Ce has an electron affinity of 58 kJ/mol. The element Pr has an electron affinity of 11 kJ/mol. In the gas phase, Nd has an electron affinity of 9.4 kJ/mol as a free atom. Tables give the electron affinity of Eu as 11 kJ/mol. In the gas phase, Gd has an electron affinity of 20 kJ/mol as a free atom. The electron affinity of Tb is 13 kJ/mol.